* Cs2SiF6 (#225): DFT-HSE06 calculated band gap 9.07 eV
* TiSnO3 (R3m): DFT-HSE06 calculated band gap 2.62 eV [expt.: TiSnO3 (R-3): band gap = 1.82 eV (powder, diffuse reflectance)]
* Li5TlO4 (I-42m): r²SCANh calculated band gap 3.18 eV
* SiGe3O8 (#47): HSE06@PBE calculated band gap 3.89 eV